First-principles data

According to PBEsol, cadmium sulphate (space group I-4, No. 82) has a V/N of 18 Å^3/atom. In experiments on CdSO4 (Pmn21), the volume is 12.12 Å³/atom (diffraction).